Simulation summary

DFT-PBEsol gives γ-zirconium monohydride in #131 (+2.25% [001]/[100] shear strain) an average DOS within approximately ±0.2 eV of the Fermi level of 0.550 states/eV per atom, an average Fermi velocity of 3.153 10⁵ m/s, a directionally averaged bare plasma frequency of 4.087 eV, an orientation-averaged ρλ product of 12.48 10⁻¹⁶ Ω m², an E(ε) − E(0) of 0.806 meV/atom and a shear stress of 0.965 GPa.
DFT-HSE06 gives NaLaO(OH)2 in #69 a total magnetic moment per atom of 0.0 μB per atom.
r2SCAN+D4 gives La2PtGeI2 in #156 an average volume per atom of 33 A^3/atom.
DFT-PBE predicts that LuBiO4 in R-3m has a D_calc of 9.79 g/cm^3, an energy above the convex hull of competing phases of 97 meV/atom, a cohesive energy Ec of 5.07 eV atom⁻¹ and an electronic DOS g(EF) of 0.01 per eV per atom.
DFT (LDA) predicts that NbIr3 in #221 has an average DOS within approximately ±0.2 eV of the Fermi level of 0.394 states/eV per atom and an average Fermi velocity of 6.153 10⁵ m/s.
PBE+D3 predicts that P substituting for O (site 2 of 2) in SnO2 in Cmmm (under -2.4% of biaxial strain in the (110) plane, 25% P) has a calculated energy gap between occupied and unoccupied states of 0.000 eV.
DFT-r2SCAN predicts that CoNi2ZnN in P4/mmm has an average volume per atom of 10 A^3/atom.
DFT-r2SCAN gives KPtO3 in #221 an E_form of -0.7 eV atom⁻¹.
DFT (LDA) predicts that a (010)-oriented ordered In0.2Ga0.8As0.6Sb0.4 surface in #8 (d_slab = 4.2 Å) (remark: doubtful: it includes the strain energy of another functional's geometry) has a surface energy of 0.6 J/m^2.
DFT (LDA) predicts that orthorhombic stannous selenide in #62 ((100) plane strained biaxially by +2.4%, remaining dimensions unchanged) has a direction-averaged hole mass mh (harmonic mean) of 0.268 mₑ, an E(ε) − E(0) of 8.792 meV/atom and a mean biaxial stress (tension positive) of 2.125 GPa. When unstrained SnSe (orthorhombic, distorted NaCl, Pnma) is measured, the hole mass is 0.15 m_e.
an optimally tuned hybrid (PBE-based, with a spin-orbit correction) predicts that ThTeF2 in #59 has a calculated direct–fundamental bandgap difference (optimally tuned hybrid functional) of 0.00 eV.
HSE06 defect energies in mass action gives 4H-SiC, doped with 10^18 cm⁻³ Be, grown at 1925 °C with anion share 1 a log10 of the solid solubility limit in atoms/cm³ of 18.06 and a supersaturation of the dopant of -0.0155 eV.
DFT-r2SCAN predicts that Sr2Mn4GeP3 in P4/mmm has a total magnetic moment per atom of 0.0 μB per atom.
GLLB-SC predicts that KO3Br in #160 ((0001) plane strained biaxially by +3.6%, remaining dimensions unchanged) has a me* of 0.81 mₑ.
DFT-r2SCAN gives Ba2SrCu3O6 in C2/m a D_calc of 6.02 g/cm^3, an energy above the convex hull of competing phases of 18 meV/atom and a cohesive energy Ec of 4.75 eV atom⁻¹.
DFT-r2SCAN predicts that LiB2C2 in #58 has a C p-projected N(EF) of 0.174 per eV per atom of any kind.
r2SCAN with independent particles and HSE06's gap gives RbInClF3 in Cmcm a high-frequency dielectric constant ε∞ in the independent-particle approximation of 2.32, an Abbe number of 52.3, a polarization-dependent absorption edge shift of 0.62 eV and a linear absorption coefficient at a wavelength of 589 nm of 0.00 per μm.
PET-OMAD-S (machine-learned potential) predicts that D022 vanadium trialuminide (+3% strain applied along the [110] axis) has an average volume per atom of 15 A^3/atom.
DFT-HSE06 gives a (11-20)-oriented ordered LiCl0.5I0.5 surface in #166 (d_slab = 10.0 Å) a calculated minimum vertical band gap of 4.553 eV.
DFT-HSE06 gives H2Si2CO3 in #5 a total magnetic moment per atom of 0.0 μB per atom.
DFT-HSE06 predicts that zinc-blende beryllium monosulfide in #216 (+0.8% strain applied along the [111] axis) has a calculated minimum vertical band gap of 6.804 eV.
PET-OMAD-S (machine-learned potential) predicts that xenotime-type lutetium(III) phosphate has a VRH shear modulus G of 68.63 GPa, a Young's modulus (Voigt–Reuss–Hill average) of 172.0 GPa, a c11 of 211.1 GPa, a c12 of 54.47 GPa, a c13 of 60.14 GPa and a c33 of 284.0 GPa. In the lab, LuPO4 (I41/amd) shows a shear modulus of 73.3 GPa (Hill average of elastic constants measured by Brillouin scattering), a Young's modulus of 192.1 GPa (Hill average of elastic constants measured by Brillouin scattering), a C11 of 320 GPa (Brillouin scattering), a C12 of 36 GPa (Brillouin scattering), a C13 of 115 GPa (Brillouin scattering) and a C33 of 382 GPa (Brillouin scattering).
DFT-PBE gives Ba2CaAl2Ge2 in #71 a D_calc of 4.08 g/cm^3, an energy above the convex hull of competing phases of 30 meV/atom, a cohesive energy Ec of 3.33 eV atom⁻¹ and an electronic DOS g(EF) of 0.34 per eV per atom.
DFT-PBE gives zinc-blende cadmium(II) telluride (under 3 GPa) a direction-averaged hole mass mh (harmonic mean) of 0.159 mₑ. As measured, CdTe (F-43m) at ambient pressure has a hole mass of 0.72 m_e.
DFT (LDA) gives wurtzite magnesium selenide (under 6 GPa) an average volume per atom of 23 A^3/atom.
DFT-r2SCAN gives Nb4RuP in #97 a D_calc of 8.50 g/cm^3, an energy above the convex hull of competing phases of 87 meV/atom, a cohesive energy Ec of 6.42 eV atom⁻¹ and an electronic DOS g(EF) of 0.84 per eV per atom.
DFT-r2SCAN gives ScNi3 in #166 a D_calc of 7.12 g/cm^3, an energy above the convex hull of competing phases of -9 meV/atom, a cohesive energy Ec of 4.90 eV atom⁻¹ and an electronic DOS g(EF) of 0.81 per eV per atom.
DFT-PBE gives ZrTa2C3 in #164 an average DOS within approximately ±0.2 eV of the Fermi level of 0.290 states/eV per atom.
DFT-PBEsol gives simple cubic elemental bismuth in #221 an average volume per atom of 33 A^3/atom. As measured, Bi (R-3m) has a volume of 35.38 Å³/atom (diffraction).
r2SCAN+rVV10 gives PbFCl-type barium bromide fluoride a total magnetic moment per atom of 0.0 μB per atom.
Boltzmann equation in PET-MAD (on a structure that the potential relaxed and DFT didn't) gives CdGeP2O8 in C2/m (temperature: 300) a phonon mean free path at which the normalized cumulative κL reaches 0.5 (BTE with an MLFF, T = 300 K) of 8.2 nm.
DFT-r2SCAN gives ordered Ba0.5Sr0.5InGe in #194 an average volume per atom of 30 A^3/atom.